First-principles data

Task: estimate the r2SCAN+rVV10 result for trigonal Cs₃Tl₂NpBr₉ (P3̄m1).
Answer: ΔH_f -1.61 eV atom⁻¹

Q: What does r2SCAN give for Ba2Au3Sn6 (P-62m)?
A: The density of states at the Fermi level with spin-orbit coupling is 0.32 per eV per atom.

Q: What does r2SCAN give for monoclinic Ba₂PtSn₂ (C2/m)?
A: The mean imaginary part of the interband dielectric function from 800 to 2500 nm is 18.

Q: What does rev-vdW-DF2 give for Au6LiAg (Cmmm)?
A: The electronic density of states near the Fermi level (within about 0.2 eV) is 0.287 states/eV per atom.

Q: What does r2SCAN+rVV10 with HSE06 band edges give for monoclinic Ta₂O₅(100)/rhombohedral Ga₂O₃(011̄2)?
A: The valence-band offset (Ta₂O₅ minus Ga₂O₃) is 0.27 eV and the conduction-band offset (Ta₂O₅ minus Ga₂O₃) is 0.32 eV.

Task: estimate the r2SCAN result for tetragonal Ta₃Cr₂Ru (P4/mmm).
Answer: magnetic moment on the chromium atom 0.71 μ_B

Task: estimate the PBEsol result for orthorhombic Al₃NPAs (Imm2).
Answer: incompressibility 102 GPa

Task: estimate the HISS result for a 2D sheet of monoclinic PdSeO₃ (C2/m) (layer count 1).
Answer: calculated E_gap 2.99 eV
Experimentally, PdSeO3 (P21/m) has an optical gap of 2.71 eV (nanostructure, 2 layers, UV-vis absorption).

Q: What does HSE06 give for Ga4PAs3 (I-42m) (on the lattice of Al4PAs3)?
A: The calculated direct band gap is 1.648 eV.
Measurements on Ga4PAs3 (alloy, F-43m) find a band gap of 1.72 eV (film, photoluminescence).

Q: What does r2SCAN+U give for Mg30ZnFeO32 (P4/mmm) (at 300 K)?
A: The frequency at 50% cumulative lattice thermal conductivity for 100 nm grains is 191 cm-1 and the frequency at 90% cumulative lattice thermal conductivity for 100 nm grains is 422 cm-1.

Task: estimate the r2SCAN+rVV10 result for RbSiSe3 (P-1).
Answer: zz component of the Rb electric-field-gradient tensor in its principal axis system 1.90 ×10²¹ V/m², η_Q(Rb) 0.56, magnitude of C_Q(Rb) 6.14 MHz, position of the highest-frequency peak in the rubidium NQR spectrum 3.23 MHz, zz component of the Si electric-field-gradient tensor in its principal axis system -3.05 ×10²¹ V/m² and η_Q(Si) 0.34

Task: estimate the r2SCAN+rVV10 result for monoclinic BS₂F₃ (C2/c).
Answer: energy above the convex hull 57 meV per atom, cohesive energy of the solid 4.47 eV atom⁻¹ and density 2.01 g cm⁻³

Task: estimate the r2SCAN result for orthorhombic Tb₃Ga₅ (Pnma).
Answer: electronic DOS at the Fermi energy 0.46 per eV per atom

Task: estimate the PBEsol+DMFT result for MnGa (Cmcm) (+2.4% shear strain between [100] and [010]).
Answer: highest long-lived on-site d-electron moment in the paramagnetic (PM) phase 3.134 μ_B and largest instantaneous d-shell magnetic moment 3.381 μ_B

Q: What does r2SCAN+rVV10 give for the cubic CoAl₂O₄(100)/tetragonal BaWO₄(001) interface?
A: The ideal work of separation (W_sep) is 1.98 J m-2, the smallest cross-interface atomic separation is 1.86 Å and the interface dipole Δ is 1.98 eV.

Q: What does r2SCAN give for orthorhombic Zr₂CuAl₄ (Cmcm)?
A: The zz component of the Cu electric-field-gradient tensor in its principal axis system is 4.45 ×10²¹ V/m², the η_Q(Cu) is 0.62, the magnitude of C_Q(Cu) is 23.7 MHz and the position of the highest-frequency peak in the copper NQR spectrum is 12.6 MHz.

Q: What does r2SCAN give for tetragonal CsN3 (I4/mcm)?
A: The E(VB) − E(VB−1) is 0.00 eV.

Task: estimate the r2SCAN result for Y2RuZn2 (Immm).
Answer: electronic DOS at the Fermi energy 0.61 per eV per atom

Q: What does r2SCAN+rVV10 give for amorphous Nb₀.₄₇Bi₀.₂₄La₀.₁₅Zn₀.₁₄O₁.₉ (remark: a learned potential made the glass)?
A: The harmonic vibrational heat capacity per unit mass at 100 K is 0.175 J g⁻¹ K⁻¹, the harmonic vibrational heat capacity per unit mass at 150 K is 0.247 J g⁻¹ K⁻¹, the harmonic vibrational heat capacity per unit mass at 200 K is 0.300 J g⁻¹ K⁻¹, the harmonic vibrational heat capacity per unit mass at 250 K is 0.339 J g⁻¹ K⁻¹, the harmonic vibrational heat capacity per unit mass at room temperature is 0.367 J g⁻¹ K⁻¹ and the harmonic vibrational heat capacity per unit mass at 400 K is 0.403 J g⁻¹ K⁻¹.

Q: What does r2SCAN+D3(BJ) give for a neutral O self-interstitial in trigonal CaH₂O₂ (P3̄m1) (45-atom supercell)?
A: The calculated largest energy gap near the Fermi level is 4.485 eV and the calculated ε(lowest unoccupied) − ε(highest occupied) is 4.485 eV.

Q: What does r2SCAN give for monoclinic SrZr(AsO₄)₂ (C2/m)?
A: The hole effective mass along [010] is 1.9 m₀ and the effective mass of holes at 15° to the c-axis is 13 m₀.

Q: What does r2SCAN+rVV10 give for an orthorhombic Te₂SO₇(100) slab (Pmn2₁) (terminated by O over Te, from the bulk band edges)?
A: The surface ionization potential is 7.08 eV.

Task: estimate the r2SCAN+rVV10 result for CuAu-ordered GaSb₀.₅As₀.₅ (P4̄m2) (300 K).
Answer: median mean free path of heat carriers 210 nm, v_median of heat-carrying phonons 2.3 km/s and median relaxation time of heat-carrying phonons 94 ps

Q: What does r2SCAN give for Tl3RhO6 (R-3)?
A: The ⟨q_Bader⟩(Tl) is 1.53 e, the ⟨q_Bader⟩(Rh) is 1.50 e and the ⟨q_Bader⟩(O) is -1.02 e.

Q: What does r2SCAN+rVV10 give for CuHgInTe3 (Cm) (remark: may be too low, without LO-TO splitting)?
A: The frequency of the highest phonon mode is 182 cm-1.

Q: What does r2SCAN with HSE06 band edges give for a Li-for-Sr substitution in rhombohedral Sr₃ZnPtO₆ (R3̄c) (remark: further charges may be stable)?
A: The 0–0 transition energy for electron capture starting from charge state 0 is 3.61 eV, the lattice relaxation energy for electron capture by the 0 charge state is 0.69 eV, the avg. phonon energy (e⁻ capture at q = 0) is 64 meV, the lower bound on the HR factor for electron capture at charge 0 is 10.7, the classical electron capture barrier for charge state 0 is 3.09 eV and the E_em (radiative e⁻ capture, initial charge 0) is 2.92 eV.

Q: What does r2SCAN give for monoclinic Sr₂Rh₂Al₃ (C2/m)?
A: The elastic constant C46 is 4.5 GPa.

Task: estimate the r2SCAN result for CaLaGa3O7 (Cmm2) (remark: has imaginary modes; without LO-TO splitting).
Answer: top zone-centre optical mode 798 cm-1

Q: What does HSE06 give for tetragonal BeZnTe₂ (P4̄m2)?
A: The lattice constant a is 4.149 Å and the cell length c is 5.941 Å.

Task: estimate the r2SCAN+U and HSE06 result for monoclinic BaAg₂NiF₆ (P2₁/c).
Answer: centre of the most intense infrared absorption band 372 cm-1, infrared intensity I_IR of the strongest IR-active phonon 308 km/mol, total intensity of the IR-active modes 1985 km/mol and maximum polar LO phonon wavenumber 461 cm-1

Q: What does r2SCAN give for tetragonal FeIr₂ (I4/mmm)?
A: The ρλ along the worst axis is 11.3 ×10⁻¹⁶ Ω m².

Q: What does HSE06 give for rhombohedral Ti₂PdAl₃ (R3̄m)?
A: The frequency of the lowest Γ-point optical mode (negative values denote imaginary frequencies) is 112.3 cm-1.